{"formula": "Sc5Si3", "sg": "P63/mcm", "xc": "r2SCAN", "energy of the highest-frequency phonon mode [meV]": 43}
{"formula": "ZnLa4Si", "sg": "F-43m", "xc": "r2SCAN", "silicon 3p occupation number per atom": 2.9, "occupied Si 3p band center relative to the Fermi level [eV]": -1.78}
{"formula": "PtVO4", "sg": "I41md", "xc": "r2SCAN", "remark": "without LO-TO splitting", "highest phonon wavenumber at q = 0 (without LO–TO splitting) [cm^-1]": 766}
{"formula": "Co13Ga9", "sg": "C2/m", "xc": "r2SCAN", "density of states at the Fermi energy [per eV per atom]": 0.58}
{"formula": "AuV4GeN2", "sg": "P-6m2", "xc": "r2SCAN", "V-projected spin moment magnitude from a calculation with spin-orbit coupling [Bohr magnetons]": 0.87, "net spin moment with SOC [μB per formula unit]": 0.18}
{"formula": "Cu2HgGeSSe3", "sg": "Cm", "xc": "r2SCAN", "lattice parameter a [Å]": 8.079, "unit-cell parameter b [Å]": 8.105, "unit-cell edge length c [Å]": 6.765, "density ρ [g/cc]": 6.218, "⟨dNN⟩ [Å]": 2.362, "β angle of the conventional unit cell [deg]": 126.2}
{"formula": "YAG (Y3Al5O12)", "sg": "Ia-3d", "xc": "MS2", "effective isotropic shear modulus μ [GPa]": 111, "Young's modulus (isotropic average) [GPa]": 277, "aggregate Poisson's ratio": 0.251, "elastic tensor component C11 [GPa]": 331, "elastic tensor component C12 [GPa]": 113, "elastic tensor component C13 [GPa]": 113, "experiment": "shear modulus = 112 GPa (garnet, single crystal, average from measured elastic constants, Brillouin scattering), Young's modulus = 283.6 GPa (ceramic), Poisson's ratio = 0.25 (single crystal, 295 K, from measured single-crystal elastic constants), C11 = 328.1 GPa (single crystal), C12 = 113 GPa (cubic)"}
{"formula": "AlAgNaF6", "sg": "P42nm", "xc": "r2SCAN", "Al–F nearest-neighbor distance [Å]": 1.78, "Ag–F nearest-neighbor distance [Å]": 2.12, "Na–F nearest-neighbor distance [Å]": 2.16}